[DFT-LDA] orthorhombic Hf1 O4 Sn1 [Pmn2_1], nitrogen-for-oxygen substitution (next to 2 Hf and 1 Sn), 12.5% N: total spin moment per cell = 1 μB, maximum atom-resolved spin moment = 0.635 μB
[r2SCAN meta-GGA] rhombohedral Hf1 Li8 O6 [R-3]: hafnium electric field gradient (V_zz) = -6.11 ×10²¹ V/m², asymmetry parameter of the electric field gradient at Hf = 0.00, magnitude of C_Q(Hf) = 498 MHz, frequency of the uppermost Hf NQR line = 107 MHz, oxygen electric field gradient (V_zz) = -1.01 ×10²¹ V/m², asymmetry parameter of the electric field gradient at O = 0.67
[r2SCAN meta-GGA] rhombohedral Al1 C1 Hf2 [R-3m]: hafnium electric field gradient (V_zz) = 10.2 ×10²¹ V/m², asymmetry parameter of the electric field gradient at Hf = 0.00, magnitude of C_Q(Hf) = 833 MHz, frequency of the uppermost Hf NQR line = 178 MHz, aluminum electric field gradient (V_zz) = -5.49 ×10²¹ V/m², asymmetry parameter of the electric field gradient at Al = 0.00
[r2SCAN+rVV10] orthorhombic boron nitride [Fmm2]: V/N = 8.9 Å^3/atom [measured: BN (F-43m): volume 5.91 Å³/atom (diffraction)]
[r2SCAN meta-GGA] orthorhombic In1 Se1 Y2 [Cmcm]: total magnetic moment per atom = 0.00 μ_B/atom
[HSE06 hybrid DFT] pyrite-type SiN2: theoretical band gap = 6.73 eV
[PBEsol+DMFT] orthorhombic Mo1 Pt1 Ru1 W1 [Pmmm]: max. long-lived d moment (PM state) = 0.074 μB, largest instantaneous d-electron local moment = 1.752 μB, mass enhancement factor = 1.090
[r2SCAN meta-GGA] tetragonal Ge4 La2 Mn1 Pd3 [P-4m2]: lanthanum electric field gradient (V_zz) = 4.39 ×10²¹ V/m², asymmetry parameter of the electric field gradient at La = 0.04, magnitude of C_Q(La) = 21.8 MHz, frequency of the uppermost La NQR line = 4.68 MHz, manganese electric field gradient (V_zz) = -0.22 ×10²¹ V/m², asymmetry parameter of the electric field gradient at Mn = 0.00